Simulation summary

## Sr₃CaAl₈ (space group P3m1), tin dopant on an aluminum site (Sn_Al) (site 1 of 4), substituted fraction x = 1/24
r²SCAN results
length of lattice vector a: 5.831 Å
lattice parameter c: 9.478 Å
average distance from the impurity site to the 6 nearest atoms: 3.050 Å
volume change per atom: 0.903 %

## C15 ZrZn₂
r²SCAN results
length of lattice vector a: 7.354 Å
measured: a = 7.396 Å (C15 Cu2Mg type)

## AuCd-type MoIr
PBEsol results
length of lattice vector a: 4.409 Å
cell parameter along the b axis: 2.745 Å
lattice parameter c: 4.797 Å
density: 16.48 g/cm³
average nearest-neighbor distance: 2.701 Å
shortest Ir nearest-neighbour distance: 2.701 Å
measured: a = 4.429, b = 2.752, c = 4.804 Å (diffraction, on the paper's own axes)

## cubic Laves phase ZrCo₂
revPBE results
length of lattice vector a: 6.954 Å
measured: a = 6.95 Å